Simulation summary

formula, space group, system, measured, method, remark, result
PbSnRh10, C2/m, -2% uniaxial strain along [100], -, GGA-PBEsol, -, average DOS within approximately ±0.4 eV of the Fermi level 1.218 states/eV per atom; energy difference ΔE with respect to the unstrained lattice 3.951 meV/atom; uniaxial stress σ (positive in tension) -4.374 GPa
AgBa2O3, Immm, "Pb substituting for Ag, 11.1% Pb", -, GGA-PBEsol, -, average DOS within approximately ±0.4 eV of the Fermi level 0.101 states/eV per atom
ordered PtSSe0.5Te0.5, P3m1, "Cl substituting for Te (site 2 of 2), 1 in 6", -, r²SCAN+D3(BJ), -, average DOS within approximately ±0.4 eV of the Fermi level 0.247 states/eV per atom
CoMg4, Pm-3m, -, -, HSE, -, average DOS within approximately ±0.4 eV of the Fermi level 0.433 states/eV per atom; highest Γ-point phonon frequency of the simulation cell 387.2 cm⁻¹
CdMgBaGe2, F222, -, -, WC, -, average DOS within approximately ±0.4 eV of the Fermi level 0.362 states/eV per atom
Ni5Rh4Fe4, P-1, "neutral missing Rh atom, 26-atom cell", -, GGA-PBEsol, -, average DOS within approximately ±0.4 eV of the Fermi level 1.150 states/eV per atom; electron spin polarization in an energy window around EF -20.62 %; total spin magnetic moment of the cell 32.16 Bohr magnetons; largest single-site spin moment (m_max) 2.894 Bohr magnetons
Cd2TaAlB8, P6/mmm, on the lattice of Mg2TaAlB8, -, HSE, -, average DOS within approximately ±0.4 eV of the Fermi level 0.142 states/eV per atom
InZn2LaMg, I-4m2, "Ge substituting for In, 1 in 5", -, r²SCAN+SOC, -, average DOS within approximately ±0.4 eV of the Fermi level 0.452 states/eV per atom
Zr2Co6B, Fm-3m, -, -, r²SCAN, -, average DOS within approximately ±0.4 eV of the Fermi level 0.392 states/eV per atom; electron spin polarization in an energy window around EF -54.34 %; largest single-site spin moment (m_max) 0.724 Bohr magnetons
A15 V3Ir, Pm-3n, "Sb substituting for Ir, 1 in 8", -, DFT-LDA, -, average DOS within approximately ±0.4 eV of the Fermi level 0.926 states/eV per atom
GaTi4Ge7, C2, "neutral missing Ge atom (site 2 of 5), 48-atom cell", -, HISS, -, average DOS within approximately ±0.4 eV of the Fermi level 0.296 states/eV per atom
Cu11Ru, C2/m, -, -, GGA-PBEsol, -, average DOS within approximately ±0.4 eV of the Fermi level 0.477 states/eV per atom; Voigt–Reuss–Hill shear modulus 58.92 GPa; Young's modulus E in the Hill approximation 159.3 GPa; ν (Hill average) 0.352; longitudinal sound speed in the polycrystalline material 5.184 km/s; shear sound speed (polycrystalline) 2.479 km/s
NiCo2S4, Fd-3m, -3% biaxial strain in the (001) plane, -, GGA-PBEsol, -, average DOS within approximately ±0.4 eV of the Fermi level 0.498 states/eV per atom; energy difference ΔE with respect to the unstrained lattice 21.13 meV/atom; mean in-plane stress σ∥ (positive = tensile) -8.194 GPa
Pt3ZrSe5Te3, P3m1, +2.25% shear strain between [11-20] and [1-100], -, HSE, -, average DOS within approximately ±0.4 eV of the Fermi level 0.211 states/eV per atom
Pt9AuSn2, P4/mmm, +3% biaxial strain in the (001) plane, -, r²SCAN, -, average DOS within approximately ±0.4 eV of the Fermi level 0.789 states/eV per atom; mean in-plane stress σ∥ (positive = tensile) 4.204 GPa
MoNbS4, R-3m, 2 + 2 superlattice, -, GFN1-xTB (tight binding), doubtful: it relaxed to a cell whose proportions differ from the given one's by over 8%, average DOS within approximately ±0.4 eV of the Fermi level 0.766 states/eV per atom
Pt3TeSe3S2, Cm, -, -, rev-vdW-DF2, -, average DOS within approximately ±0.4 eV of the Fermi level 0.266 states/eV per atom; alloy formation enthalpy from the Cm parent compounds Pt3TeS5 and Pt3TeSe5 10.70 meV/atom
ferrous oxide, P63/mmc, spins up-up-down, "FeO (Fm-3m): ordered moment 4.03 μB (for Fe, for the composition Fe₀.₉₉O, at 8 K, by neutron diffraction, on a powder)", DFT-LDA, -, average DOS within approximately ±0.4 eV of the Fermi level 1.106 states/eV per atom; electron spin polarization in an energy window around EF -20.91 %; largest single-site spin moment (m_max) 3.232 Bohr magnetons; energy relative to the FM-initialized state 66.04 meV per Fe atom
Zn3Hf3N, Fd-3m, "Ag substituting for Zn (6-fold site), 1 in 12", -, SG4, -, average DOS within approximately ±0.4 eV of the Fermi level 0.591 states/eV per atom
Al5Ge, Cmmm, "neutral Ge-on-Al antisite defect (site 3 of 3), 36-atom cell", -, r²SCAN+rVV10, -, average DOS within approximately ±0.4 eV of the Fermi level 0.378 states/eV per atom
Cr4BC, P4/mbm, -, -, SG4, -, average DOS within approximately ±0.4 eV of the Fermi level 0.842 states/eV per atom
Hf6TiN7, R-3m, "O substituting for N (site 2 of 4), 14.3% O", -, r²SCAN-L, -, average DOS within approximately ±0.4 eV of the Fermi level 0.348 states/eV per atom
Ni2FeO4, Fd-3m, -, -, r²SCAN, -, average DOS within approximately ±0.4 eV of the Fermi level 0.406 states/eV per atom; electron spin polarization in an energy window around EF 98.73 %; largest single-site spin moment (m_max) 3.821 Bohr magnetons
V3Se, I-42m, +4.5% uniaxial strain along [001], -, HISS, -, average DOS within approximately ±0.4 eV of the Fermi level 0.452 states/eV per atom